## Sr2PtAg (P21/m)
DFT-r2SCAN results
ΔE_hull: 0.0 meV atom⁻¹
atomisation energy per atom: 3.66 eV/atom
D(E_F): 0.37 per eV per atom
unrenormalised electronic heat capacity coefficient: 3.48 mJ/(mol K²)
mass density: 6.96 g/cm3
ΔE_f with SOC: -0.589 eV/atom

## Ag3RuF7 (Cm)
PBEsol+DMFT results
γ_el: 47.70 mJ/(mol K²)

## Hf3RhCo2 (Cmmm), (010) surface, 13.4 Å film
PBEsol+DMFT results
γ_el: 19.344 mJ/(mol K²)

## EuNb8O14 (Pbam)
DFT-r2SCAN results
ΔE_hull: 0.0 meV atom⁻¹
atomisation energy per atom: 6.82 eV/atom
D(E_F): 0.18 per eV per atom
unrenormalised electronic heat capacity coefficient: 9.7 mJ/(mol K²)
mass density: 6.58 g/cm3

## Cu2TiGa (F-43m)
DFT-r2SCAN results
ΔE_hull: 81 meV atom⁻¹
atomisation energy per atom: 4.03 eV/atom
D(E_F): 0.51 per eV per atom
unrenormalised electronic heat capacity coefficient: 4.84 mJ/(mol K²)
mass density: 7.60 g/cm3

## aluminum oxychloride (AlOCl) (Pmmn)
r²SCAN+rVV10 results
vibrational contribution to the entropy at 100 K: 11.1 J/(mol K)
vibrational contribution to the entropy at 200 K: 33.0 J/(mol K)
vibrational contribution to the entropy at 298 K: 53.1 J/(mol K)
vibrational contribution to the entropy at 600 K: 97.5 J/(mol K)
vibrational contribution to the entropy at 1000 K: 133.8 J/(mol K)
expt.: AlOCl (phase not stated): standard entropy = 13 cal/(mol K) (298 K)

## NiGaSn (F-43m)
r²SCAN, quasi-harmonic to first order, at constant pressure, with the electrons' part, if any results
heat capacity at constant pressure at 300 K (r2SCAN): 74.1 J/(mol K)

## TlCuHg2F8 (P-1)
r²SCAN+U results
ΔE_hull: 62 meV atom⁻¹
D(E_F): 0.05 per eV per atom
unrenormalised electronic heat capacity coefficient: 1.4 mJ/(mol K²)
mass density: 8.06 g/cm3
ΔE_f with SOC: -1.707 eV/atom

## Ni4PdPt4 (I4/mmm)
DFT-r2SCAN results
ΔE_hull: 61 meV atom⁻¹
atomisation energy per atom: 5.11 eV/atom
D(E_F): 1.20 per eV per atom
unrenormalised electronic heat capacity coefficient: 25.47 mJ/(mol K²)
mass density: 15.45 g/cm3
ΔE_f with SOC: -0.050 eV/atom

## EuBi2O4I (P4/mmm)
DFT-r2SCAN results
vibrational contribution to the entropy at 50 K: 32.8 J/(mol K)
vibrational contribution to the entropy at 100 K: 85.6 J/(mol K)
vibrational contribution to the entropy at 200 K: 172.8 J/(mol K)
vibrational contribution to the entropy at 298 K: 238.4 J/(mol K)
vibrational contribution to the entropy at 600 K: 367.2 J/(mol K)
vibrational contribution to the entropy at 1000 K: 467.2 J/(mol K)

## Fe2Ni (Immm), +1% biaxial strain in the (010) plane
PBEsol+DMFT results
γ_el: 39.96 mJ/(mol K²)

## rutile molybdenum dioxide (MoO2) (P42/mnm)
r²SCAN+U results
mean atomic volume V_at (T = 300 K): 11.65 Å^3/atom
mass density at 300 K: 6.08 g/cm3
bulk modulus K_0 in the static approximation: 242 GPa
bulk modulus at 0 K: 236 GPa
bulk modulus at 300 K: 235 GPa
constant-pressure heat capacity at 300 K: 57.9 J/(mol K)
expt.: volume = 11.02 Å³/atom (diffraction); MoO2 (P21/c): heat capacity = 56 J/(mol K) (298 K); MoO2 (monoclinic, P21/c): density = 6.44 g/cm³

## Sc4ZrRh (C2/m)
DFT-r2SCAN results
ΔE_hull: 58 meV atom⁻¹
atomisation energy per atom: 4.87 eV/atom
D(E_F): 0.84 per eV per atom
unrenormalised electronic heat capacity coefficient: 11.88 mJ/(mol K²)
mass density: 4.77 g/cm3

## Pd12InSn3 (P4/mmm)
DFT-r2SCAN results
ΔE_hull: 10 meV atom⁻¹
atomisation energy per atom: 4.33 eV/atom
D(E_F): 0.50 per eV per atom
unrenormalised electronic heat capacity coefficient: 18.7 mJ/(mol K²)
mass density: 11.33 g/cm3
ΔE_f with SOC: -0.487 eV/atom

## YCoGa (P-62m)
DFT-r2SCAN results
ΔE_hull: 152 meV atom⁻¹
atomisation energy per atom: 4.25 eV/atom
D(E_F): 0.65 per eV per atom
unrenormalised electronic heat capacity coefficient: 4.59 mJ/(mol K²)
mass density: 6.76 g/cm3

## HgCd2S2Se (I-4m2)
DFT-PBEsol results
lowest Γ-point phonon frequency excluding acoustic modes (imaginary reported as negative): 32.59 cm^-1
mean coefficient of linear thermal expansion at T = 300 K: 3.569 ppm/K
Grüneisen coefficient at a temperature of 300 K: 0.413
C_p(300 K): 141.60 J/(mol K)
S at 298.15 K: 246.18 J/(mol K)

## LaHfSb (I4/mmm)
r²SCAN+rVV10 results
ΔE_hull: 171 meV atom⁻¹
atomisation energy per atom: 5.41 eV/atom
D(E_F): 0.76 per eV per atom
unrenormalised electronic heat capacity coefficient: 5.34 mJ/(mol K²)
mass density: 8.82 g/cm3
ΔE_f with SOC: -0.842 eV/atom

## Hf5VRu4 (P4/mmm), (110) surface, 4.5 Å film
PBEsol+DMFT results
remark: not the ground state
γ_el: 20.61 mJ/(mol K²)

## Mn5B6 (Cmmm)
DFT-r2SCAN results
C_v(50 K): 8 J/(mol K)
C_v(100 K): 52 J/(mol K)
C_v(200 K): 135 J/(mol K)
C_v(298 K): 187 J/(mol K)
C_v(600 K): 246 J/(mol K)
C_v(1000 K): 263 J/(mol K)

## PdAuSb2 (P-3m1), at 4 GPa
PBEsol+DMFT results
γ_el: 3.788 mJ/(mol K²)

## Hf2TaMn9 (R-3m)
DFT-r2SCAN results
ΔE_hull: 136 meV atom⁻¹
atomisation energy per atom: 4.13 eV/atom
D(E_F): 0.71 per eV per atom
unrenormalised electronic heat capacity coefficient: 20.0 mJ/(mol K²)
mass density: 9.51 g/cm3
ΔE_f with SOC: 0.017 eV/atom

## BiMgPtO6 (P42nm)
DFT-r2SCAN results
ΔE_hull: 77 meV atom⁻¹
atomisation energy per atom: 4.18 eV/atom
D(E_F): 0.20 per eV per atom
unrenormalised electronic heat capacity coefficient: 4.14 mJ/(mol K²)
mass density: 8.22 g/cm3
ΔE_f with SOC: -1.176 eV/atom

## Sr3Ca12Y (P4/mmm)
DFT-r2SCAN results
ΔE_hull: 40 meV atom⁻¹
atomisation energy per atom: 2.12 eV/atom
D(E_F): 1.04 per eV per atom
unrenormalised electronic heat capacity coefficient: 39.4 mJ/(mol K²)
mass density: 1.93 g/cm3

## CsLi2Cu2Br6 (C2/m)
r²SCAN+U+rVV10 results
ΔE_hull: 33 meV atom⁻¹
D(E_F): 0.11 per eV per atom
unrenormalised electronic heat capacity coefficient: 2.8 mJ/(mol K²)
mass density: 4.43 g/cm3

## CoAg2Zn5 (I4/mmm)
DFT-r2SCAN results
ΔE_hull: 36 meV atom⁻¹
atomisation energy per atom: 2.25 eV/atom
D(E_F): 0.21 per eV per atom
unrenormalised electronic heat capacity coefficient: 4.00 mJ/(mol K²)
mass density: 8.79 g/cm3

## SrCF (C2/m)
DFT-r2SCAN results
C_v(50 K): 13.8 J/(mol K)
C_v(100 K): 36.9 J/(mol K)
C_v(200 K): 58.2 J/(mol K)
C_v(298 K): 64.5 J/(mol K)
C_v(600 K): 69.9 J/(mol K)
C_v(1000 K): 72.3 J/(mol K)

## W2MoPt (P4/mmm)
PBEsol+DMFT results
γ_el: 7.704 mJ/(mol K²)

## Ta2Se (P4/nmm)
r²SCAN+rVV10 results
C_v(50 K): 23.7 J/(mol K)
C_v(100 K): 52.2 J/(mol K)
C_v(200 K): 67.8 J/(mol K)
C_v(298 K): 71.7 J/(mol K)
C_v(600 K): 74.1 J/(mol K)
C_v(1000 K): 74.4 J/(mol K)

## Ti2VSSe5 (P3m1), on the lattice of Hf2VSSe5
PBEsol+DMFT results
γ_el: 65.574 mJ/(mol K²)

## Ru2Ge (P63/mmc), on the lattice of Co2Ge
PBEsol+DMFT results
γ_el: 9.342 mJ/(mol K²)

## Hf2Pt4Zn3 (C2/m)
DFT-r2SCAN results
ΔE_hull: 52 meV atom⁻¹
atomisation energy per atom: 5.28 eV/atom
D(E_F): 0.28 per eV per atom
unrenormalised electronic heat capacity coefficient: 5.85 mJ/(mol K²)
mass density: 15.61 g/cm3
ΔE_f with SOC: -0.832 eV/atom

## Sc5Ir4Ga (P4/mmm)
DFT-r2SCAN results
ΔE_hull: 3 meV atom⁻¹
atomisation energy per atom: 6.18 eV/atom
D(E_F): 0.31 per eV per atom
unrenormalised electronic heat capacity coefficient: 7.2 mJ/(mol K²)
mass density: 10.4 g/cm3
ΔE_f with SOC: -1.017 eV/atom